First-principles data

Q: What does HSE06+BSE give for SrSbAsO6 in P312, No. 149?
A: The ground-state direct-exciton binding energy is 0.881 eV, the lowest dipole-allowed exciton energy is 4.368 eV and the real part of the complex refractive index at 589 nm with excitonic effects is 1.887.

Q: What does HSE give for TaMo5 in Cmmm, No. 65?
A: The wavenumber of the lowest-lying optical phonon at the Brillouin zone centre (negative if imaginary) is 163.1 cm-1.

Q: What does r²SCAN give for CrPt8 in I4/mmm, No. 139?
A: The volume-normalized absorption cross section of a small nanosphere in water (400–700 nm) is 12 μm²/μm³ and the volume-normalized absorption cross section of a small nanosphere in water (700–1350 nm) is 2.5 μm²/μm³.

Task: estimate the r2SCAN+U result for Ba3WO6 in I41/a, No. 88.
Answer: bulk elastic modulus 97 GPa

Task: estimate the r2SCAN+rVV10 result for indium tantalate (010) covered by silver(111).
Answer: shortest interfacial contact distance 2.32 Å and interface dipole -0.339 eV

Task: estimate the HSE result for Sr3HoRhO6 in R-3c (remark: 4f levels left out).
Answer: theoretical band-gap energy 4.1 eV

Q: What does r²SCAN give for Heusler Co2NbSn?
A: The formation enthalpy is -0.1 eV/atom.

Q: What does r²SCAN give for Ag4RuO5 in I4/m?
A: The maximum local magnetic moment is 1.01 Bohr magnetons, the saturation magnetisation μ_0M_s is 0.00 T, the magnitude of the spin polarisation of the Fermi-level density of states is 0.00 % and the energy change from FM to the most stable non-FM ordering is -61 meV per magnetic atom.

Q: What does r2SCAN+U give for Ba2LuWO6 in R-3m?
A: The mn* parallel to the (001) plane is 0.97 m_0 and the electron effective mass along c is 0.89 m_0.

Q: What does r2SCAN+rVV10 give for BiSn4Te5 in I4/m?
A: The dip position in the reflection spectrum is 500 nm and the reflectivity at the bottom of the spectral dip is 70 %.

Q: What does r²SCAN give for Ba2Ga2SiO7 in P21, No. 4 (remark: signs depend on the cell's orientation)?
A: The r12 Pockels coefficient is 0.07 pm/V and the r43 Pockels coefficient is 0.03 pm/V.

Q: What does r²SCAN give for SrCu2Si2 in I4/mmm?
A: The formation enthalpy is -0.4 eV/atom.

Q: What does r²SCAN give for Ca2AuZn3 in R-3m?
A: The density is 6.633 g/cc, the average nearest-neighbour interatomic distance is 2.893 Å, the length of lattice vector a is 5.448 Å, the unit-cell parameter c is 13.83 Å and the mean bond length between the Au site and its 6 nearest neighbours is 2.790 Å.

Q: What does r²SCAN give for Tc3Ni in P63/mmc, No. 194?
A: The average volume per atom is 13 A^3/atom.

Q: What does r2SCAN+D3(BJ) give for ICl in Cmcm, No. 63?
A: The average volume per atom is 35 A^3/atom.
Experimentally, ICl (P21/c) has a volume of 35.72 Å³/atom (diffraction).

Task: estimate the r²SCAN result for La6Zn2Al in Immm, No. 71.
Answer: real part of the relative permittivity at 633 nm -12 and ε″(633 nm) 22